{"formula": "BaTiS3 (P63cm, Z = 6, single crystal, 255 K, single-crystal X-ray diffraction)", "source": "experimental", "cell volume V [Å³]": 685.3}
{"formula": "HgO (P3121, 6 atoms per cell, diffraction)", "source": "experimental", "cell volume V [Å³]": 96.19}
{"formula": "UGe2 (Cmmm, Z = 4, single crystal, X-ray diffraction)", "source": "experimental", "cell volume V [Å³]": 248.4}
{"formula": "ZrAl3 (L1_2, Pm-3m, Z = 1, metastable cubic phase)", "source": "experimental", "cell volume V [Å³]": 67.57}
{"formula": "Ce2SiTeO4 (Pbcm, Z = 4, 153 K, diffraction)", "source": "experimental", "cell volume V [Å³]": 522.4}
{"formula": "HgCr2O4 (Fd-3m, 56 atoms per cell, powder)", "source": "experimental", "cell volume V [Å³]": 649}
{"formula": "Ba3GaS4Cl (Pnma, Z = 4, 153 K, diffraction)", "source": "experimental", "cell volume V [Å³]": 987.7}
{"formula": "RbLaW2O8 (C2/m, 48 atoms per cell, diffraction)", "source": "experimental", "cell volume V [Å³]": 704.7}
{"formula": "La3Au4 (R-3, hexagonal axes, 42 atoms per cell, single crystal, 295 K, single-crystal X-ray diffraction)", "source": "experimental", "cell volume V [Å³]": 1062}
{"formula": "MoRh3 (ε, MgCd3 type, P63/mmc, Z = 2)", "source": "experimental", "cell volume V [Å³]": 112.1}
{"formula": "Fe2TiO4 (ulvöspinel, inverse spinel, Fd-3m, Z = 8, 298 K)", "source": "experimental", "cell volume V [Å³]": 621.5}
{"formula": "YbIr2 (Fd-3m, Z = 8, powder X-ray diffraction)", "source": "experimental", "cell volume V [Å³]": 418}
{"formula": "La2Ni7 (Ce2Ni7 type, P63/mmc, Z = 4, single crystal, 293 K, single-crystal X-ray diffraction)", "source": "experimental", "cell volume V [Å³]": 547.9}
{"formula": "Zn(SbO3)2 (P42/mnm, 18 atoms per cell, single crystal, X-ray diffraction)", "source": "experimental", "cell volume V [Å³]": 200.9}
{"formula": "ScSe (NaCl type, Fm-3m, Z = 4, 298 K)", "source": "experimental", "cell volume V [Å³]": 157.3}
{"formula": "NiS (P63mc, 4 atoms per cell, 77 K, diffraction)", "source": "experimental", "cell volume V [Å³]": 55.57}
{"formula": "Mg2Sn (cubic antifluorite, Fm-3m, Z = 4, 300 K, powder X-ray diffraction)", "source": "experimental", "cell volume V [Å³]": 309.6}
{"formula": "Pu (P21/m, 16 atoms per cell, diffraction)", "source": "experimental", "cell volume V [Å³]": 320.6}
{"formula": "Na3CoC2ClO6 (Fd-3, Z = 16, 123 K, diffraction)", "source": "experimental", "cell volume V [Å³]": 2742}
{"formula": "CuAl2O4 (spinel, Fd-3m, Z = 8)", "source": "experimental", "cell volume V [Å³]": 525.6}
{"formula": "Sr4Mn3O10 (Cmce, 68 atoms per cell, 293 K, diffraction)", "source": "experimental", "cell volume V [Å³]": 855.3}
{"formula": "TiFe2Al (Fm-3m, 16 atoms per cell, polycrystal, Guinier X-ray powder diffraction)", "source": "experimental", "cell volume V [Å³]": 203.4}
{"formula": "SmRh3B2 (CeCo3B2 type, P6/mmm, 6 atoms per cell)", "source": "experimental", "cell volume V [Å³]": 79.11}
{"formula": "K4MnCl6 (chlormanganokalite, R-3c, hexagonal axes, 66 atoms per cell)", "source": "experimental", "cell volume V [Å³]": 1823}
{"formula": "ZrSe2 (hexagonal, P-3m1, 3 atoms per cell)", "source": "experimental", "cell volume V [Å³]": 77.35}
{"formula": "Au3Sb4Y3 (I-43d, 40 atoms per cell, X-ray diffraction)", "source": "experimental", "cell volume V [Å³]": 946.4}
{"formula": "NiCr2O4 (H1_1 (spinel type), Fd-3m, 56 atoms per cell, diffraction)", "source": "experimental", "cell volume V [Å³]": 575.9}
{"formula": "AlH3O3 (P21/c, 56 atoms per cell, diffraction)", "source": "experimental", "cell volume V [Å³]": 413.7}
{"formula": "TaV2 (MgCu2 type, Fd-3m, 24 atoms per cell, neutron diffraction)", "source": "experimental", "cell volume V [Å³]": 367.1}
{"formula": "NaZn13 (Fm-3c, Z = 8, diffraction)", "source": "experimental", "cell volume V [Å³]": 1847}
{"formula": "CsAl(NH2)4 (tetragonal, P4/n, Z = 2, X-ray diffraction)", "source": "experimental", "cell volume V [Å³]": 307.2}
{"formula": "RbPO2F2 (Pnma, 24 atoms per cell, diffraction)", "source": "experimental", "cell volume V [Å³]": 410.9}